Simulation summary

In the lab, unstrained MgTe (phase not stated) shows a band gap of 3.5 eV (approximate value).
Task: estimate the M06-SX result for MgTe in Fm-3m (+4.5% biaxial strain in the (111) plane).
Answer: computed band gap 0.8 eV

Q: What does r2SCAN meta-GGA give for hexagonal Ni5Si (nickel silicide) in P-62m?
A: The computed band gap is 0.0 eV.

Task: estimate the r2SCAN meta-GGA result for triclinic Ga-Al compound Ga13Al3 in P1.
Answer: computed band gap 0.0 eV

Q: What does optB86b-vdW give for orthorhombic RuONCl3 in Cmcm?
A: The computed band gap is 1.7 eV.

Task: estimate the r2SCAN meta-GGA result for trigonal Li14Tc2N9 (lithium technetium nitride) in P-3.
Answer: computed band gap 0.0 eV

Q: What does r2SCAN meta-GGA give for Mg3TiPd12 in P4/mmm?
A: The computed band gap is 0.0 eV.

Task: estimate the r2SCAN meta-GGA result for hexagonal La-Mg-Ir compound LaMgIr in P-62m.
Answer: computed band gap 0.0 eV

Task: estimate the HSE06 hybrid DFT result for cubic NdMgNi4H7 (neodymium magnesium nickel hydride) in F-43m (remark: 4f levels left out).
Answer: computed band gap 0.7 eV

In the lab, Bi (phase not stated) shows a band gap of 0.8 eV (monolayer, planar honeycomb bonded to SiC(0001), topologically nontrivial gap).
Task: estimate the HSEsol result for elemental bismuth-IV (uniaxial strain ε = -3% along [010]).
Answer: computed band gap 0.0 eV

Q: What does r²SCAN+rVV10 give for Cu2MgTe3 in P21/m?
A: The computed band gap is 0.0 eV.

Q: What does r2SCAN meta-GGA give for LaC in C2/m?
A: The computed band gap is 0.0 eV.

Task: estimate the HSE06 hybrid DFT result for monoclinic Cs2LiMgInSn3 in C2/m.
Answer: computed band gap 0.6 eV

Q: What does GW (G₀W₀@HSE06) give for tetragonal CdGa2SnAs4 (cadmium gallium tin arsenide) in I-42m?
A: The computed band gap is 0.8 eV.

Q: What does HSE06 hybrid DFT give for tetragonal Rb-Pt-Bi compound RbPtBi in I4/mmm?
A: The computed band gap is 0.0 eV.

Q: What does MS0 give for cubic Mg-La-Ag compound Mg2LaAg in F-43m?
A: The computed band gap is 0.0 eV.

Q: What does HSE06 hybrid DFT give for monoclinic K3Ac2PuO6 (potassium actinium plutonium oxide) in C2/m?
A: The computed band gap is 2.4 eV.

Q: What does r2SCAN meta-GGA give for monoclinic Cr2V3S4 (chromium vanadium sulfide) in Cm?
A: The computed band gap is 0.0 eV.

Experimentally, Cu2ZnGeSe4 (I-4) has a band gap of 1.38 eV (powder, diffuse reflectance).
Task: estimate the r2SCAN meta-GGA result for kesterite-type CZGeSe.
Answer: computed band gap 0.3 eV

Q: What does rVV10 give for monoclinic TiSnS2Se2 in Cm?
A: The computed band gap is 0.0 eV.

Task: estimate the DFT (PBEsol) result for orthorhombic Au6InSb (gold indium antimonide) in Pmm2 (uniaxial strain ε = -3% along [100]).
Answer: computed band gap 0.0 eV

Q: What does HSE06 hybrid DFT give for TiSnZrS6 in P-31c (on the lattice of TiSnPtS6)?
A: The computed band gap is 1.2 eV.

Task: estimate the HSE06 hybrid DFT result for monoclinic C7H8O4 in P21/c.
Answer: computed band gap 6.3 eV

Task: estimate the HSE06 hybrid DFT result for monoclinic CaPb2SnS4 (calcium lead tin sulfide) in P2/m.
Answer: computed band gap 0.4 eV

Q: What does DFT-LDA give for Rh2In3 in P-3m1 (at 16 GPa)?
A: The computed band gap is 0.0 eV.

Q: What does HSE06 hybrid DFT give for double perovskite strontium aluminum tantalate in Fm-3m (uniaxial strain ε = -1% along [110])?
A: The computed band gap is 4.7 eV.

Experiment gives Sn3N4 (Fd-3m) a band gap of 1.6 eV (γ, spinel, direct, approximate).
Task: estimate the HSE06 hybrid DFT result for spinel tritin tetranitride in Fd-3m.
Answer: computed band gap 1.8 eV

Experiment gives MgWO4 (P2/c) a band gap of 4.06 eV (wolframite, direct, optical absorption).
Q: What does an optimally tuned hybrid with spin-orbit coupling give for wolframite-type magnesium wolframate in P2/c?
A: The computed band gap is 5.5 eV.

Task: estimate the HSE06 hybrid DFT result for monoclinic RbKHfS3 (rubidium potassium hafnium sulfide) in C2/c.
Answer: computed band gap 3.2 eV

Q: What does SCAN give for Cd3Se2Te in I-4m2?
A: The computed band gap is 0.8 eV.

Q: What does HSE06 hybrid DFT give for tetragonal Ti-Pt compound Ti3Pt4 in I4/mmm (uniaxial strain ε = +0.8% along [100])?
A: The computed band gap is 0.0 eV.

Task: estimate the vdW-DF2 result for TaTi3V6W2 in R3m.
Answer: computed band gap 0.0 eV

Q: What does HSE06+D3 give for hexagonal Cs2W3O9(TeO3) in P63?
A: The computed band gap is 4.1 eV.